{"formula": "Cr4K2O13", "sg": "Pc", "xc": "r2SCAN + SOC", "r²SCAN bandgap including SOC [eV]": 2.17}
{"formula": "Cs2SeF6", "sg": "P-3m1", "xc": "r2SCAN + SOC", "r²SCAN bandgap including SOC [eV]": 4.46}
{"formula": "TlZrTaO6", "sg": "P42nm", "xc": "r2SCAN + SOC", "r²SCAN bandgap including SOC [eV]": 2.28}
{"formula": "MgGa2Se4", "sg": "R-3m", "observed": "band gap 2.2 eV (290 K, optical absorption)", "xc": "r2SCAN + SOC", "r²SCAN bandgap including SOC [eV]": 0.68}
{"formula": "C8H6Br2CdN4", "sg": "Cmcm", "xc": "r2SCAN + SOC", "r²SCAN bandgap including SOC [eV]": 1.95}
{"formula": "C5H13KN2O9P2", "sg": "P-1", "xc": "r2SCAN + SOC", "r²SCAN bandgap including SOC [eV]": 4.32}